According to an optimally tuned hybrid with spin-orbit coupling, zinc selenide (ZnSe) (P6_3mc) has a calculated band gap of 3.0 eV. When ZnSe (zincblende, F-43m) is measured, the band gap is 2.7 eV (298 K).
According to r2SCAN, Sr2Cu4Ge3Sb (P-4m2) has a unscreened plasma energy of free electrons of 4.53 eV, a least unscreened plasma energy over polarisations of 3.73 eV, a lowest plasmon of 13.50 eV, a plasmonic quality −ε1/ε2 at 633 nm of 0.68, a sunlight absorbed by an opaque piece of 38 % and a daylight through a 10 nm film of 52 %.
At the HSE06 level, VO2(B) shows a calculated band gap of 0.8 eV. As measured, it has a band gap of 0.6 eV (give or take 0.1, in a phase that strain holds, at an unstated temperature, by infrared spectroscopy and ellipsometry, on a twinned crystal).
According to r2SCAN, Pt2AuZn4 (Cmmm) has an elastic constant (C11) of 241 GPa, an elastic constant (C12) of 118 GPa, an elastic constant (C13) of 122 GPa, an elastic constant (C22) of 249 GPa, an elastic constant (C23) of 64.7 GPa and an elastic constant (C33) of 224 GPa.